We ran PET-OMAD-S (machine-learned potential) on rock-salt PbSe and found that its isotropically averaged linear thermal expansion coefficient (TEC) at 300 K is 22.04 ppm/K, its overall Grueneisen parameter (T = 300 K) is 2.196, its C$_P$(T = 300 K) is 51.36 J/(mol K) and its S at 298.15 K is 105.38 J/(mol K). Experiment gives PbSe (Fm-3m) a linear thermal expansion coefficient of 19.4 10⁻⁶/K (295 K), a Grüneisen parameter of 2 (powder, 298 K, thermodynamic), a heat capacity of 50.2 J/(mol K) and a standard entropy of 24.5 cal/(mol K) (NaCl type, 298 K). We ran PET-OMAD-S (machine-learned potential) on rock-salt RbCl and found that its isotropically averaged linear thermal expansion coefficient (TEC) at 300 K is 37.78 ppm/K, its overall Grueneisen parameter (T = 300 K) is 1.581, its C$_P$(T = 300 K) is 51.66 J/(mol K) and its S at 298.15 K is 95.94 J/(mol K). When RbCl (Fm-3m) is measured, the linear thermal expansion coefficient is 38.13 10⁻⁶/K (powder, 293 to 463 K, X-ray diffraction), the Grüneisen parameter is 1.45 (300 K), the heat capacity is 52 J/(mol K) and the standard entropy is 95.9 J/(mol K) (298 K). When Ba2AlGaSi2H2 (Cm) is calculated with GGA-PBEsol, the isotropically averaged linear thermal expansion coefficient (TEC) at 300 K is 12.01 ppm/K, the overall Grueneisen parameter (T = 300 K) is 1.172, the C$_P$(T = 300 K) is 150.72 J/(mol K) and the S at 298.15 K is 202.32 J/(mol K). When β-cristobalite SiO$_2$ (I-42d) is calculated with GGA-PBEsol (remark: doubtful: the k-mesh, or the interpolation on it, may be too coarse), the isotropically averaged linear thermal expansion coefficient (TEC) at 300 K is 12.08 ppm/K, the in-plane (⊥ c) coefficient of linear thermal expansion at 300 K is 18.61 ppm/K, the linear expansion coefficient α$_{∥c}$ at 300 K is -0.964 ppm/K, the overall Grueneisen parameter (T = 300 K) is 0.458, the C$_P$(T = 300 K) is 45.48 J/(mol K) and the S at 298.15 K is 42.90 J/(mol K). In experiments on SiO2 (P3121), the linear thermal expansion coefficient is 6.8 10⁻⁶/K (along c, 293 K). In experiments on SiO2 (amorphous), the linear thermal expansion coefficient is 0.5 10⁻⁶/K (298 K) and the heat capacity is 44.4 J/(mol K). In experiments on SiO2 (low quartz, P3121), the linear thermal expansion coefficient is 14 10⁻⁶/K (in the basal plane). In experiments on SiO2 (phase not stated), the standard entropy is 43.5 J/(mol K) (298 K). In experiments on SiO2 (α-quartz, P3121), the Grüneisen parameter is 0.667 (293 K, from measured expansion, bulk modulus and heat capacity). We ran GGA-PBEsol on cubic Ta$_3$TiC$_4$ (Pm-3m) and found that its isotropically averaged linear thermal expansion coefficient (TEC) at 300 K is 5.050 ppm/K, its overall Grueneisen parameter (T = 300 K) is 1.778, its C$_P$(T = 300 K) is 146.16 J/(mol K) and its S at 298.15 K is 143.76 J/(mol K). When ScNi (Pm-3m) is calculated with PET-OMAD-S (machine-learned potential), the isotropically averaged linear thermal expansion coefficient (TEC) at 300 K is 13.11 ppm/K, the overall Grueneisen parameter (T = 300 K) is 1.689, the C$_P$(T = 300 K) is 48.14 J/(mol K) and the S at 298.15 K is 68.56 J/(mol K). We ran GGA-PBEsol on L12 PdAu3 (Pm-3m) and found that its isotropically averaged linear thermal expansion coefficient (TEC) at 300 K is 12.68 ppm/K, its overall Grueneisen parameter (T = 300 K) is 2.780, its C$_P$(T = 300 K) is 101.36 J/(mol K) and its S at 298.15 K is 173.16 J/(mol K). When rhombohedral ZrV$_2$B$_6$ (R-3m) is calculated with GGA-PBEsol, the isotropically averaged linear thermal expansion coefficient (TEC) at 300 K is 5.772 ppm/K, the overall Grueneisen parameter (T = 300 K) is 1.516, the C$_P$(T = 300 K) is 143.28 J/(mol K) and the S at 298.15 K is 104.31 J/(mol K). We ran GGA-PBEsol on fluorite-type SrCl$_2$ (Fm-3m) and found that its isotropically averaged linear thermal expansion coefficient (TEC) at 300 K is 22.70 ppm/K, its overall Grueneisen parameter (T = 300 K) is 1.802, its C$_P$(T = 300 K) is 74.67 J/(mol K) and its S at 298.15 K is 113.73 J/(mol K). Experiment gives it a linear thermal expansion coefficient of 21 10⁻⁶/K (298 K), a heat capacity of 18.07 cal/(mol K) (α, 298 K) and a standard entropy of 27.5 cal/(mol K) (298.15 K). We ran PET-OMAD-S (machine-learned potential) on θ-Al$_2$Cu and found that its isotropically averaged linear thermal expansion coefficient (TEC) at 300 K is 18.21 ppm/K, its in-plane (⊥ c) coefficient of linear thermal expansion at 300 K is 17.31 ppm/K, its linear expansion coefficient α$_{∥c}$ at 300 K is 20.02 ppm/K, its overall Grueneisen parameter (T = 300 K) is 2.093, its C$_P$(T = 300 K) is 71.43 J/(mol K) and its S at 298.15 K is 87.72 J/(mol K). In the lab, it shows a linear thermal expansion coefficient of 16.1 10⁻⁶/K and a heat capacity of 73.56 J/(mol K) (290 to 373 K, mean over 17-100 C). When cubic Mg$_4$AgAu$_3$ (Im-3m) is calculated with GGA-PBEsol, the isotropically averaged linear thermal expansion coefficient (TEC) at 300 K is 19.29 ppm/K, the overall Grueneisen parameter (T = 300 K) is 2.256, the C$_P$(T = 300 K) is 197.84 J/(mol K) and the S at 298.15 K is 315.36 J/(mol K). We ran GGA-PBEsol on cubic Ir$_3$RhAl$_4$ (Im-3m) and found that its isotropically averaged linear thermal expansion coefficient (TEC) at 300 K is 7.981 ppm/K, its overall Grueneisen parameter (T = 300 K) is 2.041, its C$_P$(T = 300 K) is 181.92 J/(mol K) and its S at 298.15 K is 213.12 J/(mol K). When tetragonal Sr$_2$CaNBi (P4/mmm) is calculated with GGA-PBEsol, the isotropically averaged linear thermal expansion coefficient (TEC) at 300 K is 13.67 ppm/K, the overall Grueneisen parameter (T = 300 K) is 1.408, the C$_P$(T = 300 K) is 119.15 J/(mol K) and the S at 298.15 K is 188.20 J/(mol K). When rock-salt MgS (P = 15 GPa) is calculated with PET-OMAD-S (machine-learned potential), the isotropically averaged linear thermal expansion coefficient (TEC) at 300 K is 4.606 ppm/K, the overall Grueneisen parameter (T = 300 K) is 0.903, the C$_P$(T = 300 K) is 42.54 J/(mol K) and the S at 298.15 K is 41.10 J/(mol K). Experimentally, MgS (Fm-3m) at ambient pressure has a heat capacity of 45.6 J/(mol K) (298.15 K, evaluated compilation). Experimentally, MgS (cubic, Fm-3m) at ambient pressure has a linear thermal expansion coefficient of 14.6 10⁻⁶/K and a standard entropy of 50.3 J/(mol K) (298 K). When cubic Au (Fm-3m) (P = 12 GPa) is calculated with GGA-PBEsol, the isotropically averaged linear thermal expansion coefficient (TEC) at 300 K is 9.690 ppm/K, the overall Grueneisen parameter (T = 300 K) is 2.764, the C$_P$(T = 300 K) is 25.11 J/(mol K) and the S at 298.15 K is 43.93 J/(mol K). Measurements on Au (Fm-3m) at ambient pressure find a linear thermal expansion coefficient of 14.3 10⁻⁶/K (298 K) and a heat capacity of 25.4 J/(mol K) (293 K). Measurements on Au (fcc, Fm-3m) at ambient pressure find a Grüneisen parameter of 2.95 (298 K) and a standard entropy of 47.4 J/(mol K) (298 K). When L12 Pt$_3$Sn (Pm-3m) is calculated with GGA-PBEsol, the isotropically averaged linear thermal expansion coefficient (TEC) at 300 K is 11.56 ppm/K, the overall Grueneisen parameter (T = 300 K) is 3.169, the C$_P$(T = 300 K) is 101.24 J/(mol K) and the S at 298.15 K is 173.80 J/(mol K). When SnSi2 (I41/amd) is calculated with GGA-PBEsol, the isotropically averaged linear thermal expansion coefficient (TEC) at 300 K is 12.31 ppm/K, the overall Grueneisen parameter (T = 300 K) is 1.433, the C$_P$(T = 300 K) is 70.80 J/(mol K) and the S at 298.15 K is 100.35 J/(mol K). When rock-salt ZrC is calculated with GGA-PBEsol, the isotropically averaged linear thermal expansion coefficient (TEC) at 300 K is 5.395 ppm/K, the overall Grueneisen parameter (T = 300 K) is 1.562, the C$_P$(T = 300 K) is 37.94 J/(mol K) and the S at 298.15 K is 33.04 J/(mol K). Measurements on it find a linear thermal expansion coefficient of 7 10⁻⁶/K (mean value), a heat capacity of 37.8 J/(mol K) (B1) and a standard entropy of 33.3 J/(mol K) (cubic, 298 K). We ran GGA-PBEsol on tetragonal CuIr (P4/mmm) and found that its isotropically averaged linear thermal expansion coefficient (TEC) at 300 K is 10.28 ppm/K, its overall Grueneisen parameter (T = 300 K) is 2.460, its C$_P$(T = 300 K) is 50.60 J/(mol K) and its S at 298.15 K is 73.36 J/(mol K). When orthorhombic HfScB$_4$ (Pmmm) is calculated with PET-OMAD-S (machine-learned potential), the isotropically averaged linear thermal expansion coefficient (TEC) at 300 K is 4.637 ppm/K, the overall Grueneisen parameter (T = 300 K) is 1.008, the C$_P$(T = 300 K) is 99.06 J/(mol K) and the S at 298.15 K is 79.08 J/(mol K). When hcp Li (P63/mmc) is calculated with GGA-PBEsol, the isotropically averaged linear thermal expansion coefficient (TEC) at 300 K is 34.25 ppm/K, the in-plane (⊥ c) coefficient of linear thermal expansion at 300 K is 31.16 ppm/K, the linear expansion coefficient α$_{∥c}$ at 300 K is 40.45 ppm/K, the overall Grueneisen parameter (T = 300 K) is 0.748, the C$_P$(T = 300 K) is 23.40 J/(mol K) and the S at 298.15 K is 26.73 J/(mol K). Experimentally, Li (Im-3m) has a linear thermal expansion coefficient of 45 10⁻⁶/K (298 K), a linear thermal expansion coefficient of 46 10⁻⁶/K (298 K, CRC Handbook value), a linear thermal expansion coefficient of 46 10⁻⁶/K (298 K), a Grüneisen parameter of 0.878 (295 K, measured P-V-T equation of state) and a standard entropy of 28 J/(mol K) (298.2 K, heat capacity integration). Experimentally, Li (bcc, Im-3m) has a heat capacity of 24.7 J/(mol K) (298 K). When Ta (Im-3m) (at 16 GPa) is calculated with PET-OMAD-S (machine-learned potential), the isotropically averaged linear thermal expansion coefficient (TEC) at 300 K is 6.926 ppm/K, the overall Grueneisen parameter (T = 300 K) is 1.990, the C$_P$(T = 300 K) is 24.42 J/(mol K) and the S at 298.15 K is 39.54 J/(mol K). Experiment gives Ta (Im-3m) at ambient pressure a Grüneisen parameter of 1.75 (293 K, from expansion) and a standard entropy of 41.5 J/(mol K) (298 K). Experiment gives Ta (bcc, Im-3m) at ambient pressure a linear thermal expansion coefficient of 6.6 10⁻⁶/K (298 K) and a heat capacity of 25.3 J/(mol K) (298 K). We ran PET-OMAD-S (machine-learned potential) on γ-CuI and found that its isotropically averaged linear thermal expansion coefficient (TEC) at 300 K is 13.14 ppm/K, its overall Grueneisen parameter (T = 300 K) is 1.254, its C$_P$(T = 300 K) is 49.30 J/(mol K) and its S at 298.15 K is 89.74 J/(mol K). Experiment gives it a linear thermal expansion coefficient of 19.2 10⁻⁶/K, a heat capacity of 54 J/(mol K) (zincblende) and a standard entropy of 96.7 J/(mol K) (298 K). We ran PET-OMAD-S (machine-learned potential) on B1 AgBr and found that its isotropically averaged linear thermal expansion coefficient (TEC) at 300 K is 27.15 ppm/K, its overall Grueneisen parameter (T = 300 K) is 2.299, its C$_P$(T = 300 K) is 52.00 J/(mol K) and its S at 298.15 K is 105.86 J/(mol K). In experiments on it, the linear thermal expansion coefficient is 35 10⁻⁶/K (NaCl type), the Grüneisen parameter is 2.28 (derived from expansion, compressibility and heat capacity), the heat capacity is 54.8 J/(mol K) (face centered cubic) and the standard entropy is 107 J/(mol K) (cubic, 298 K).